Computed values

Crystal  Space group  Case  Theory  Remark  Result  expt.
hexagonal iron palladium (FePd)  P6₃/mmc  -  r2SCAN meta-GGA  -  mean density of states in a window of roughly ±0.2 eV centred on E_F 0.866 states/eV per atom; mean Fermi velocity ⟨v_F⟩ 3.415 10⁵ m/s; electron spin polarization in an energy window around E_F -67.91 %; highest spin moment of any atom 3.160 μB  FePd (CuAu type, P4/mmm): ordered moment 2.9 μB (for Fe, ordered state)
orthorhombic Cs₂GeCl₄  Pnma  -  DD-r2SCANH with spin-orbit coupling  -  minimum direct energy gap less the fundamental gap with the dielectric-dependent hybrid DD-r²SCANH 0.10 eV  -
tetragonal Au₂Be  I4/mmm  -  r2SCAN meta-GGA  -  E_f -0.12 eV per atom  -
monoclinic LaBiNi₂O₆  Pc  -  r2SCAN+U  -  volumetric mass density 7.78 g/cc; energy relative to competing phases 23 meV/atom  -
BCl₃ at a reaction temperature of 100 °C  -  -  B3LYP-D3(BJ) energies with OrbMol vibrations in transition-state theory  -  base-10 logarithm of the selectivity for oxide -4.95  -
InGaSeTe  R3m  -  r2SCAN+D3(BJ)  -  computed band-gap energy 0.43 eV  -
tetragonal TiCoCu₂  P4mm  -  GGA-PBEsol  -  mean Fermi velocity ⟨v_F⟩ 2.870 10⁵ m/s; intraband plasma frequency ω_p (isotropic average) 3.529 eV; ω_p (basal plane) 4.067 eV; bare c-axis plasma frequency ω_p,c 2.066 eV; directionally averaged resistivity–mean free path product 14.94 10⁻¹⁶ Ω m²; ρλ figure of merit for basal-plane transport 11.22 10⁻¹⁶ Ω m²  -
cubic zirconium oxide sulfide (ZrOS)  P2₁3  -  GGA-PBEsol  -  CBM effective mass 0.87 mₑ  -
orthorhombic Li₂PdSe₂  Cmc2₁  -  r2SCAN+rVV10  -  volumetric mass density 5.06 g/cc; cohesive energy of the solid 3.54 eV per atom  -
orthorhombic BaLaAgS₃  Cmcm  -  r2SCAN+rVV10  -  E_f -1.95 eV per atom  -
hexagonal ZrSiC₂  P6₃mc  -  r2SCAN meta-GGA  -  cell volume per atom 13.3 A^3/atom  -
tetragonal WMoAgAl₅  P4/mmm  -  EAM (force field)  -  cell volume per atom 17.0 A^3/atom  -
HgAl2S4  I-4  -  r2SCAN+rVV10  -  cell volume per atom 22.3 A^3/atom  volume 22.07 Å³/atom (diffraction)
tetragonal YPt₄Si₂  P4₂/mnm  -  GGA-PBE  -  energy relative to competing phases 28 meV/atom  -
Mn2CrSbO6  R3  start: r²SCAN  spin-polarised G0W0@r2SCAN (with PBEsol+U's spin-orbit coupling added)  -  r2SCAN+G0W0 band gap with SOC 3.05 eV; splitting between majority- and minority-spin CBMs in r²SCAN-based G0W0 with spin-orbit interaction 0.00 eV; onset of unoccupied d states measured from the conduction band bottom (G0W0+SOC, r2SCAN starting point) 1.21 eV  -
monoclinic Y₅Ru₄C₈I₂  C2/m  -  GGA-PBE  -  volumetric mass density 5.82 g/cc; energy relative to competing phases 80 meV/atom; cohesive energy of the solid 6.32 eV per atom; N(E_F) 0.37 per eV per atom  -
triclinic La₄Cu₃RhO₁₂  P1̄  -  r2SCAN meta-GGA  -  E_f -2.29 eV per atom  -
trigonal BiPd₄Te₇  P3m1  -  optB86b-vdW  -  volumetric mass density 8.46 g/cc; energy relative to competing phases 2 meV/atom; N(E_F) 0.34 per eV per atom  -
trigonal Ta₂NbCN₂  P3m1  -  PET-OMat-S (machine-learned potential)  without LO-TO splitting  top zone-centre optical mode 664 cm-1  -
monoclinic MnFeO₃  C2  -  r2SCAN+U  -  volumetric mass density 5.19 g/cc; energy relative to competing phases 45 meV/atom  MnFeO3 (bixbyite, Ia-3): density 5.032 g/cm³ (X-ray)
Zr3In  Pm-3m  -  the RPA on formation and cohesion (on PBEsol's orbitals)  from hcp Zr and fcc In  formation energy E_f at the RPA level -0.30 eV per atom  -
tetragonal copper(II) oxide (CuO)  P4₂/mmc  -  r2SCAN meta-GGA  -  cell volume per atom 10.8 A^3/atom  CuO (C2/c): volume 10.13 Å³/atom (diffraction)
zinc-blende cadmium(II) telluride  -  under biaxial strain of +3.6% in the (001) plane, other dimensions fixed  PW91  -  directionally averaged hole effective mass (harmonic mean) 0.111 mₑ  unstrained CdTe (F-43m): hole mass 0.72 mₑ (of the heavy hole)
Mn7Ni16Si6  Fm-3m  -  r2SCAN+rVV10  the magnetic order is undecided  magnetic moment per atom 1.07 Bohr magnetons per atom  -
rhombohedral TiBiSc₂O₆  R3  -  CHGNet 0.3.0 (machine-learned potential)  -  bulk modulus B_0 125 GPa  -
rhombohedral ScInAl₂O₆  R3  neutral antisite indium on the scandium sublattice (In_Sc), 40-atom cell, μ_i = μ_i(pure element)  AM05  doubtful: it includes the strain energy of another functional's geometry  formation energy 4.87 eV  -
cubic NaBeAs  F4̄3m  -  HSEsol  -  magnetic moment per atom 0.00 Bohr magnetons per atom  -
zavaritskite (bismuth oxide fluoride)  -  -  r2SCAN+rVV10  -  maximum zone-center phonon frequency without the nonanalytic correction 541 cm-1; frequency of the most intense Raman mode in the 120–400 cm⁻¹ range 174 cm-1; Raman scattering efficiency of the strongest peak in the 120–400 cm⁻¹ range 382.1 10⁻⁹ per cm and steradian; total Raman scattering efficiency in the 120–400 cm⁻¹ range (excluding LO modes) 524.1 10⁻⁹ per cm and steradian; Raman area ratio A_peak/A_total (strongest peak within 120–400 cm⁻¹ over full spectrum) 46 %  -
LuIr2  Fd-3m  -  r2SCAN meta-GGA  -  cell volume per atom 17.3 A^3/atom  volume 17.18 Å³/atom (diffraction)
cubic lead monoxide (PbO)  Fm3̄m  -  HSE06 hybrid DFT  -  computed band-gap energy 0.00 eV  PbO (phase not stated): band gap 2.8 eV
orthorhombic TaNb₂Al₉  Immm  -  r2SCAN meta-GGA  -  E_f -0.45 eV per atom  -
cubic LuTi₃H₈  Pm3̄m  -  PET-OMAD-S (machine-learned potential)  -  polycrystalline shear modulus in the Voigt-Reuss-Hill approximation 35.46 GPa; VRH Young's modulus 95.09 GPa; maximum zone-centre vibrational frequency of the computational cell 1303 cm-1; alloy formation enthalpy from the Fm3̄m parent compounds LuH₂ and TiH₂ 55.83 meV/atom; Hill-averaged Poisson ratio 0.341; longitudinal acoustic velocity (polycrystalline average) 4.991 km s⁻¹  -